Compound & Symmetry & Case & Method & Result & expt. \\
\hline
D022 TaAl3 & I4/mmm & - & vdW-DF2 & unit-cell parameter a 3.895 Å; c lattice constant 8.674 Å & a = 3.84 Å (tI8) \\
Mg$_4$Rh$_3$Cu & I4/mmm & (100)-oriented surface, d$_{slab}$ = 4.4 Å & DFT-r2SCAN & E$_{surf}$ 1.45 J/m^2 & - \\
(Sc$_x$Lu$_{1-x}$)$_2$O$_3$ (x = 0.104) & Ia$\bar{3}$ & configurationally random alloy & DFT-HSE06 & theoretical E$_g$ 5.45 eV & - \\
ScBiO4 & Cmmm & +0.5% biaxial strain in the (010) plane & MACE-MPA-0 (machine-learned potential) & mean atomic volume 13.6 Å3/atom & - \\
CaYNiGa$_3$ & I$\bar{4}$m2 & pH: 7 & a Pourbaix diagram (r2SCAN, with tabulated energies of ions and oxides) & Pourbaix decomposition energy at pH 7 and 1.23 V 5.30 eV per atom; mole fraction of constituent elements other than O and H leached or evolved as gas at 1.23 V, pH 7 33 %; volume of oxygen-bearing solid decomposition products relative to the original volume at 1.23 V and pH 7 0.8 & - \\
Sc$_4$GeTe$_4$ & C2/m & - & r2SCAN+rVV10 & reflectivity at 450 nm 38 %; reflectivity at 550 nm 40 %; reflectivity at 633 nm 43 %; reflectivity at 650 nm 44 % & - \\
Na$_5$AlS$_4$ & Pmc2$_1$ & without spin polarization & r2SCAN+rVV10 & mass density 2.04 g/cc; crystal binding energy relative to isolated atoms 3.51 eV per atom & - \\
TlSrVO4 & P212121 & - & DFT-r2SCAN & theoretical minimum direct energy gap 3.59 eV; theoretical band gap including spin-orbit coupling 3.37 eV & - \\
Cu$_3$Au(100) (Pm$\bar{3}$m) grown on Mo(110) (Im$\bar{3}$m) & - & - & r2SCAN+rVV10 & work of separation per unit area 4.36 J/m^2; shortest interatomic distance across the interface 2.56 Å; work function of Cu$_3$Au minus that of Mo -0.166 eV & - \\
FePtAl & Cmcm & - & r2SCAN with spin–orbit coupling & anisotropy constant K 3.25 MJ/m³; magneto-crystalline anisotropy energy E$_{MCA}$ 0.83 meV per magnetic atom; μ₀H_a 10 T; dimensionless magnetic hardness (κ) 2.48; theoretical (BH)_max 132 kJ/m³; spin contribution to the magnetization 0.81 T & - \\
PtIrO$_4$ & Cmmm & - & DFT-r2SCAN & largest sphere-integrated spin magnetisation 0.38 Bohr magnetons & - \\
Am$_4$OBr$_6$ & P6$_3$mc & - & r2SCAN+rVV10 & mean on-site interatomic force constant (IFC) for Am 81 N/m; mean on-site interatomic force constant (IFC) for O 110 N/m; mean on-site interatomic force constant (IFC) for Br 53 N/m & - \\
Ca$_2$ScPaN$_4$ & P2/m & - & DFT-r2SCAN & r2SCAN-calculated gap in the absence of spin-orbit effects 1.35 eV & - \\
BaSrPt$_2$As$_2$ & P$\bar{3}$m1 & - & r2SCAN+rVV10 & As 4p PDOS per atom integrated over occupied states 4.1; As 4p-band center vs. E$_F$ (occupied states) -3.04 eV & - \\
Nd2CdGe2 & P4/mbm & (201) surface, ending in Ge over Nd & DFT-r2SCAN & E$_{surf}$ 1.03 J/m^2 & - \\
Al$_2$(SeO$_4$)$_3$ & R$\bar{3}$ & - & DFT-r2SCAN & convex hull distance ΔE$_{hull}$ 0.0 meV per atom; crystal binding energy relative to isolated atoms 4.29 eV per atom; mass density 3.61 g/cc & density 3.62 g/cm³ (rhombohedral, powder, X-ray density) \\